Compound, Symmetry, System, Theory, Remark, Result, experiment
CaPt6Al12, R-3m, -, r²SCAN, -, mean Bader charge (Ca) 1.37 e; mean Bader charge (Pt) -3.65 e; mean Bader charge (Al) 1.71 e, -
Rb5H4Cl, Immm, -, r²SCAN+rVV10, -, energy above hull 14 meV/atom; cohesive energy 2.15 eV/atom; density 2.70 g/cm³, -
Mn3ZnGe2, P6/mmm, fixed Mn3SnGe2 cell, PBEsol+DMFT, -, largest lasting moment of a d shell in the paramagnet 2.309 μB; largest instantaneous moment of a d shell 2.804 μB, -
Ta6Cu8Be15, Fm-3m, -, r²SCAN, -, mean Bader basin volume (Ta) 16.0 Å³; mean Bader basin volume (Cu) 17.7 Å³; mean Bader basin volume (Be) 4.9 Å³, -
MgCd5S3Te3, P3m1, fixed MgHg5S3Te3 cell, v2-sregTM, -, calculated smallest direct gap 0.366 eV, -
Cd3HgZn3S7, R3m, -, PBEsol, -, calculated band gap 0.6 eV, -
EuRh3B2, P6/mmm, -, r²SCAN, -, nearest neighbours (Rh–B) 2.18 Å; nearest neighbours (Eu–Eu) 2.93 Å, -
Ti2CN, R-3m, -, r²SCAN, -, field gradient's asymmetry (N) 0.00; quadrupole coupling size (N) 0.087 MHz; highest NQR line (N) 0.065 MHz, -
ScGeF7, P21/m, -, r²SCAN, -, "electrons per atom (filled shells, Sc 3d) 0.9; band centre from the valence band top (filled shells, Sc 3d) -2.96 eV; electrons per atom (filled shells, Ge 4s) 0.5; band centre from the valence band top (filled shells, Ge 4s) -7.17 eV; electrons per atom (filled shells, Ge 4p) 0.7; band centre from the valence band top (filled shells, Ge 4p) -4.31 eV", -
Au11Bi3, Immm, -, r²SCAN, -, states at the Fermi level per eV per atom of its element (Au 5d) 0.072; states at the Fermi level per eV per atom of its element (Bi 6s) 0.012; states at the Fermi level per eV per atom of its element (Bi 6p) 0.46, -
MgSO3·5H2O, P1, -, r²SCAN+rVV10, -, volume 8 Å³/atom, -
C22H18CoN2O10, P-1, -, r²SCAN+rVV10, -, electron mass within layers 8.3 m_e; electron density of states mass 5.8 m_e; effective density of conduction states at 300 K 3.5e+20 per cm³; distance to the next conduction band of its spin 0.23 eV; distance to the conduction bottom of the other spin 0.01 eV; hole mass 4.4 m_e, -
Hf2NiPd3Al2, P3m1, -, r²SCAN, -, absorption of a small sphere in water (400 to 700 nm) 14 μm²/μm³; absorption of a small sphere in water (700 to 1350 nm) 8.1 μm²/μm³, -
ErPaN2Se, I4mm, -, r²SCAN, -, nearest neighbours (Pa–N) 2.17 Å; nearest neighbours (Er–N) 2.26 Å; nearest neighbours (Er–Se) 3.33 Å, -
"amorphous O-Nb (28.6 at.% Nb, balance O)", -, "point defect Ni_i, average over sites", HSE06, this method failed its lab check; a learned potential made the glass, transition level above valence band (+3/+2) 1.10 eV; transition level below conduction band (+3/+2) 3.21 eV; transition level above valence band (+2/+1) 3.47 eV; transition level below conduction band (+2/+1) 0.84 eV, -
film of PrMg2(110) on BAs(110), -, -, r²SCAN+rVV10, -, shortest distance across 2.45 Å; interface dipole -1.66 eV, -
Sc8Ge3BiTe4, R-3m, "neutral point defect Ge_Te (site 2 of 2), 32-atom supercell, referenced to the pure elements", r²SCAN-L, doubtful: it includes the strain energy of another functional's geometry, formation energy 1.8 eV, -
a-Ta0.8La0.2O2.3 on top of GaN, -, -, r²SCAN, a learned potential made the glass, insulator density 6.934 g/cm³; insulator's optical permittivity 3.995, -
ZnMo2O5, Immm, -, r²SCAN, -, density 7.20 g/cm³; energy above competing phases 339 meV/atom; cohesive energy 5.05 eV/atom; states at Fermi level 0.04 per eV per atom, -
ScC, C2/c, -, r²SCAN, -, net magnetic moment 0.0 μB/atom, -
amorphous InGaSnOx (In:Ga:Sn = 37:35:28), -, -, r²SCAN, a learned potential made the glass, static dielectric constant 14.270, -
Ba2Al3BS8, Pm, -, r²SCAN, -, formation energy -1.6 eV/atom, -
Cs3Pb2(CO3)3I, C2/m, -, r²SCAN shifted to the HSE06 gap, -, refractive index at long wavelengths 1.76; electronic permittivity 3.11; refractive index at 589 nm 1.80; birefringence at long wavelengths 0.069; birefringence at 589 nm 0.089; Abbe number 26, -
Ca2Al2O5, Ima2, -, GW (G0W0@r²SCAN), -, calculated least direct gap 6.40 eV; quasiparticle weight at valence top 0.80; quasiparticle weight at conduction bottom 0.85, -
TaPtSi, Pnma, -, r²SCAN+D3(BJ)-ATM+SOC, -, density of states within about 0.4 eV of the Fermi level 0.478 states/eV per atom, -
LaNb6Sn5, R-3m, -, r²SCAN, -, states at the Fermi level 0.44 per eV per atom, -
ordered Hf0.25Ti0.75O2, P-1, -, r²SCAN, -, electron Frohlich coupling 5.48; mean longitudinal polar phonon 84 meV, -
Zr2TiCo3NiSn3, P3m1, -, PBEsol, -, shear modulus 71 GPa; Young's modulus 184 GPa, -
Li3Np3TiS8, R-3m, -, HSE06, -, calculated band gap 0.3 eV, -
TiNbB2, Pm, -, MS-PBEl, -, volume 11 Å³/atom, -
Rh3NiAl4, P4/mmm, -, r²SCAN, -, volume 13 Å³/atom, -
NbO-type MoN, -, -, r²SCAN, -, bulk modulus 334 GPa, "MoN (hexagonal delta, P63mc): bulk modulus 335 GPa (powder, synchrotron XRD in diamond-anvil cell)"